Computed values

1. Ga<sub>3</sub>PdHf<sub>4</sub> (Pmm2, no. 25): r²SCAN formation energy -0.57 eV/atom
2. Sn<sub>3</sub>Ce (Pm-3m, no. 221): HSE06, corrected for spin-orbit coupling formation energy -0.59 eV/atom; vs experimental value: formation enthalpy = -234.4 kJ/mol (powder, direct calorimetry)